[DFT (LDA)] Hf2CN [I4_1/amd]: volume = 11.6 Å³ per atom
[r²SCAN+rVV10] YGaSe2 [R-3m]: volume = 26.0 Å³ per atom
[DFT (r2SCAN)] Fe3CoSi4 [P3]: volume = 10.8 Å³ per atom
[PET-MAD-S 1.6 (machine-learned potential)] chalcopyrite MgSiAs2, at p = 0.5 GPa: volume = 23.3 Å³ per atom
[DFT (r2SCAN)] Sc3HfCo8 [R3m]: volume = 13.6 Å³ per atom
[DFT (PBEsol)] W5Cu [P4/mmm]: volume = 15.0 Å³ per atom
[HSE03] ZnCd3SSe2Te [Cm], +3% [010] uniaxial strain: volume = 28.3 Å³ per atom
[DFT (r2SCAN)] La21Fe8Si7C12 [Fm-3m]: volume = 21.9 Å³ per atom
[rev-vdW-DF2] Sr2Ru2NiIrAs4 [C222], under biaxial strain of -2.4% in the (010) plane: volume = 19.6 Å³ per atom
[DFT (PBEsol)] ZrCu2Al [P6_3/mmc]: volume = 15.0 Å³ per atom
[HSEsol+SOC] CsTlCu2Cl4 [I222]: volume = 29.8 Å³ per atom
[PET-OMAD-S (machine-learned potential)] Ti2MoAl5 [Pmmm]: volume = 15.3 Å³ per atom
[rev-vdW-DF2] BaThS4 [P21]: volume = 24.3 Å³ per atom
[PET-OMat-S (machine-learned potential)] FeTi2Si2 [P4/mbm], under biaxial strain of +1.5% in the (100) plane: volume = 14.2 Å³ per atom
[DFT (LDA)] Cd3Hg2Te5 [Imm2]: volume = 33.4 Å³ per atom
[AM05] tetragonal rutile VO2, at p = 4.5 GPa: volume = 9.5 Å³ per atom; vs measured: VO2 (P42/mnm) at ambient pressure: volume 9.77 Å³/atom (diffraction)
[optB88-vdW] PoSe2 [C2/m]: volume = 29.2 Å³ per atom
[hybrid DFT (HSE06)] Ag2MgGeSe4 [I-4]: volume = 26.1 Å³ per atom
[DFT (r2SCAN)] WCr3 [P4/mmm]: volume = 13.3 Å³ per atom
[DFT (PBEsol)] Y2Ag2TeSSe2 [Cm]: volume = 24.0 Å³ per atom
[DFT (PBEsol)] La2YHf [Pmmm]: volume = 29.3 Å³ per atom
[DFT (r2SCAN)] Ag4Pd4Ge [I4/mmm]: volume = 15.9 Å³ per atom
[DFT (r2SCAN)] ScNi5 [Cmmm]: volume = 11.8 Å³ per atom; vs measured: ScNi5 (P6/mmm): volume 12.34 Å³/atom (diffraction)
[DFT (PBEsol)] Th2PAsO [P2/m]: volume = 22.6 Å³ per atom
[DFT (r2SCAN)] Ba3Pd7Sn2 [R-3m]: volume = 22.2 Å³ per atom
[DFT (r2SCAN)] MgCo2RhC [P4/mmm]: volume = 11.7 Å³ per atom
[LAK] CuAt [F-43m]: volume = 32.5 Å³ per atom
[r²SCAN+rVV10] W3MoSe2Te6 [P3m1], +1.2% [1-100] uniaxial strain: volume = 24.5 Å³ per atom
[DFT (r2SCAN)] Ba3Ir2NbO9 [P63/mmc]: volume = 13.7 Å³ per atom
[DFT (r2SCAN)] Gd2MgO4 [Pbam]: volume = 12.8 Å³ per atom
[hybrid DFT (HSE06)] La4Ag3Zn [P4/mmm]: volume = 28.0 Å³ per atom
[DFT (PBEsol)] CaPt2GaSi [P4/nmm]: volume = 17.7 Å³ per atom